Computed values

Q: What does HSE06 give for Al2GaMn (space group I4/mmm) (remark: doubtful)?
A: The cell volume per atom is 16.0 Å³ per atom.

Q: What does r²SCAN give for Al2CuNiRu (space group I4mm) (under uniaxial strain of -1.2% in the [110] direction)?
A: The cell volume per atom is 12.3 Å³ per atom.

Q: What does r²SCAN give for RbBr2F11 (space group I4/mcm)?
A: The cell volume per atom is 19.2 Å³ per atom.

Q: What does r²SCAN give for Zn2SnGeO6 (space group R3)?
A: The cell volume per atom is 10.4 Å³ per atom.

Q: What does r²SCAN give for NdScOS2 (space group P4/nmm)?
A: The cell volume per atom is 19.3 Å³ per atom.

Task: estimate the SevenNet-l3i5 (machine-learned potential) result for TlMnCl3 (space group Pnma).
Answer: cell volume per atom 26.4 Å³ per atom

Q: What does PBEsol give for AsAu2CuSe4 (space group I-42m)?
A: The cell volume per atom is 23.7 Å³ per atom.

Q: What does r²SCAN give for AlPd2SbTi2 (space group Ama2) (external pressure of 2.5 GPa)?
A: The cell volume per atom is 18.4 Å³ per atom.

Q: What does Stillinger-Weber (force field) give for Hg3S2Te4Zn3 (space group P3m1)?
A: The cell volume per atom is 27.7 Å³ per atom.

Task: estimate the r²SCAN result for Pd7W (space group I4/mmm) (external pressure of 4.5 GPa).
Answer: cell volume per atom 14.7 Å³ per atom

Task: estimate the r²SCAN result for LaAuN (space group I4/mmm).
Answer: cell volume per atom 20.8 Å³ per atom

Q: What does r²SCAN give for BeCu6S8Sn (space group F-43m)?
A: The cell volume per atom is 17.8 Å³ per atom.

Q: What does HSE06+D3 give for Bi2KLi4Mg2Sb (space group R3m)?
A: The cell volume per atom is 22.6 Å³ per atom.

Q: What does PET-OMat-S (machine-learned potential) give for ordered Ti0.25Zr0.75Ni (space group Pmmm)?
A: The cell volume per atom is 15.8 Å³ per atom.

Q: What does r²SCAN give for beta-tungsten ((110)-plane biaxial strain: +2.4%)?
A: The cell volume per atom is 16.6 Å³ per atom.
Measurements on unstrained W (Pm-3n) find a volume of 16.42 Å³/atom (diffraction).

Q: What does r2SCAN+D3(BJ)-ATM give for Sc4Au3Tl (space group R-3m) (at 3 GPa)?
A: The cell volume per atom is 19.5 Å³ per atom.